Calculated properties

| compound | symmetry | system | theory | atomic volume [Å^3/atom] | observed |
|---|---|---|---|---|---|
| C3H16Cd2N2O14S3 | No. 2 | - | r2SCAN+rVV10 | 9.1 | volume 9.49 Å³/atom (293 K, diffraction) |
| SnInSbO6 | No. 102 | - | DFT-r2SCAN | 12.2 | - |
| Pt2Br3F5 | No. 4 | - | rev-vdW-DF2 | 18.5 | - |
| Ga2CuTh2Si3 | No. 156 | - | DFT-r2SCAN | 20.5 | - |
| CoLaGeN | No. 129 | - | DFT-r2SCAN | 15.9 | - |
| CaSr3Br8 | No. 139 | +3% uniaxial strain parallel to [001] | r2SCAN+rVV10 | 32.9 | - |
| CdAg2SiSeTe3 | No. 8 | ε_biax = -3.6% in the (100) plane | DFT (LDA) | 27.4 | - |
| SnLu2Te | No. 122 | - | DFT-PBEsol | 38.2 | - |
| PdAsO4·H2O | No. 15 | - | DFT-r2SCAN | 10.8 | - |
| IrMoNb2O8 | No. 44 | - | MS1 | 11.4 | - |
| Sc5Ge3S | No. 193 | - | DFT-r2SCAN | 19.1 | - |
| C30H18F12N6P2RhS6 | No. 12 | - | r2SCAN+rVV10 | 11.4 | - |
| ScZr2Mg2 | No. 139 | - | DFT-PBEsol | 22.1 | - |
| WSi5C6 | No. 156 | - | r2SCAN+SOC | 10.8 | - |
| L12 CrCo3 | Pm-3m | - | DFT-PBEsol | 10.2 | - |
| Pd2Rh2SbAs | No. 99 | - | DFT-r2SCAN | 16.6 | - |
| MgZrBi | P4/nmm | - | DFT-r2SCAN | 24.4 | - |
| ZnCu2GeTe2S2 | No. 1 | non-spin-polarized | r2SCAN+rVV10 | 22.2 | - |
| Al2Ti | No. 65 | - | rMS-RPBEl | 16.0 | volume 16.09 Å³/atom (diffraction) |
| Ba2Ir3O9 | P-62c | - | DFT-r2SCAN | 15.6 | - |
| SnTi2N | No. 160 | - | DFT-r2SCAN | 14.3 | - |
| ZnTlLiTe2 | No. 12 | - | r2SCAN+rVV10 | 28.2 | - |
| Sc2Y4C3 | No. 12 | - | DFT-HSE06 | 21.3 | - |
| La3AtO7 | No. 63 | - | DFT-r2SCAN | 16.3 | - |